Simulation summary

NbHS2 (space group P6_3/mmc) by r²SCAN+D4, averaged at 300 K -> mean hole mass 0.90 mₑ
zinc-blende ZnS (space group F-43m), at 12 GPa by CHGNet 0.3.0 (machine-learned potential) -> volume 17.9 Å³/atom [measured: ZnS (F-43m) at ambient pressure: volume 20.51 Å³/atom (diffraction)]